DFT results

crystal; symmetry; system; functional; remark; result; experiment
orthorhombic AlBi2CsRb2; Ibam, no. 72; -; r2SCAN with spin–orbit coupling; -; "valence-band spin splitting 0.00 meV; valence-band spin-splitting coefficient α 0.00 eV Å; conduction-band spin splitting 0.00 meV; k-linear conduction-band spin-splitting coefficient 0.00 eV Å"; -
VNi2Ga on β-Ga2O3(100); -; -; r2SCAN with HSE06 band edges; this method failed its lab check; "Ec − EF at the interface 0.20 eV; EF − Ev at the interface 3.99 eV"; -
tetragonal PZr3; P4_2/n, no. 86; -; DFT (PBEsol); -; net magnetic moment μ 0.0 Bohr magnetons per atom; -
monoclinic N3Na; C2/m, no. 12; -; DFT (r2SCAN); -; "m*h,b 1.9 m_e; hole mass along an axis tilted 15° from [101] 3.0 m_e; hole mass along an axis tilted 5° from [10−1] 9.1 m_e"; -
orthorhombic Pb3Si3Sn2; Amm2, no. 38; -; DFT (LDA); -; "D(E) averaged from about 0.4 eV below to about 0.4 eV above EF 0.141 states/eV per atom; shear modulus (VRH average) 27.73 GPa; isotropic Young's modulus in the Voigt–Reuss–Hill (VRH) scheme 70.50 GPa; highest zone-center phonon frequency of the computed cell 386.7 1/cm; Poisson's ratio (Voigt–Reuss–Hill average) 0.271; vL (polycrystal) 3.603 km/s"; -
tetragonal La3PtTe2; I4/mmm, no. 139; -; r2SCAN+rVV10; -; "reflectance (λ = 450 nm) 29 %; reflectance (λ = 550 nm) 22 %; reflectance (λ = 633 nm) 23 %; reflectance (λ = 650 nm) 23 %"; -
trigonal F6KScSn; P3, no. 143; -; r2SCAN with spin–orbit coupling; -; Eg (r2SCAN+SOC) 4.88 eV; -
Al4O3(AsO4)2; P-1; temperature: 300; Boltzmann equation in the hybrid HSE06+D3; -; "direction-averaged lattice thermal conductivity κ_lat at 300 K from the HSE06 phonon BTE 5.65 W m-1 K-1; lowest directional lattice thermal conductivity at 300 K from the Boltzmann transport equation with HSE06 2.37 W m-1 K-1; anisotropy factor κ_lat(max)/κ_lat(min) at T = 300 K from the BTE with the HSE06 hybrid functional 3.33; phonon ⟨Γ/ω⟩ at 300 K (HSE06, BTE) 1.94 %; off-diagonal fraction κOD/κL at 300 K from phonon Boltzmann transport at the HSE06 level 7.44 %"; -
trigonal B2BaBe2F2O6Zn; P-3, no. 147; at 4 GPa; HSE06+BSE; -; "binding energy of the lowest zero-momentum exciton 1.290 eV; real part of the complex refractive index at 589 nm with excitonic effects 1.771"; -
tetragonal Al3Ru2Zn; P4/mmm, no. 123; -; DFT (PBEsol); -; computed bandgap energy 0.0 eV; -
B1 MgS; -; -; r2SCAN+rVV10; -; mean atomic volume 17 Å3/atom; volume = 17.61 Å³/atom (diffraction)
Rb4Bi2O5; Cm; -; DFT (r2SCAN); -; ΔEf -1.4 eV atom⁻¹; -
orthorhombic Mo3Nb2Ti; Cmm2, no. 35; -; DFT (PBEsol); without LO-TO splitting; ω_max(Γ) 255 1/cm; -
orthorhombic MoPt; Pmma, no. 51; -; DFT (r2SCAN); -; mean atomic volume 15 Å3/atom; -
Cd3Hg3Se5Te; P3m1; -; DFT (r2SCAN); -; "single-crystal elastic constant C44 12.22 GPa; Poisson's ratio (Voigt–Reuss–Hill average) 0.370; vL (polycrystal) 3.175 km/s; polycrystalline shear wave velocity 1.443 km/s; Debye temperature (elastic) 155.4 K"; -
cubic AlBa2BiO6; Fm-3m, no. 225; -; TASK; -; computed bandgap energy 1.0 eV; -